First-principles data

Crystal & Symmetry & Case & Functional & Volume [Å³/atom] & measured \\
\hline
YPd₃B₂ & P6/mmm & - & r2SCAN & 14 & - \\
CsNO₃ & Pmmn & - & r²SCAN+rVV10 & 17 & CsNO3 (P31): volume = 17.70 Å³/atom (diffraction) \\
Rb₂Na₂BeP₂ & R3̄m & - & r2SCAN & 30 & - \\
LaYCF & R3m & m/n superlattice, m = 1, n = 1 & LDA & 17 & - \\
B3 BeS & - & 6 GPa & PBEsol & 13 & - \\
PaBO₄ & I4₁/a & - & r²SCAN+rVV10 & 10 & - \\
C54 TiSi₂ & - & (001) biaxial strain, ε = -2% & r2SCAN & 13 & unstrained TiSi2 (Fddd): volume = 14.14 Å³/atom (diffraction) \\
Fe2RuP & I-4 & - & r2SCAN & 12 & - \\
ScRhPdPb & I4̄m2 & - & PBEsol & 17 & - \\
Na₃LaAl₂P₄ & P2/m & - & r2SCAN & 23 & - \\
BaCu₂Se₂ & I4/mmm & (001) biaxial strain, ε = -0.5% & MACE-MPA-0 (machine-learned potential) & 22 & unstrained BaCu2Se2 (I4/mmm): volume = 21.52 Å³/atom (diffraction) \\
ZnVO3 & Pnma & - & r2SCAN & 12 & - \\
O3-NaScO₂ & R3̄m & - & r2SCAN & 12 & volume = 11.77 Å³/atom (diffraction) \\
ZrNF & P21/c & - & r²SCAN+rVV10 & 13 & - \\
Mn₃IrC & Pm3̄m & - & r2SCAN & 12 & - \\
Mn₅WTe₈ & C2 & - & r²SCAN+rVV10 & 32 & - \\
KCu₄Se₄ & Cmmm & - & r2SCAN & 24 & - \\
SrThBr₆ & Pmma & - & r²SCAN+rVV10 & 30 & - \\
NaMn₂AsS & I4mm & - & r2SCAN & 21 & - \\
CsVWO₆ & P2₁/m & - & r2SCAN & 16 & - \\
face-centered cubic Ti & - & 8 GPa & r2SCAN & 16 & Ti (P63/mmc) at ambient pressure: volume = 17.66 Å³/atom (diffraction) \\
Ta₃NbC₄ & P4/mmm & - & PBEsol & 11 & - \\
Na₂RuIrO₆ & P1̄ & - & r²SCAN+rVV10 & 12 & - \\
Ge₃Si & P3m1 & (0001) biaxial strain, ε = -3% & PBEsol & 21 & - \\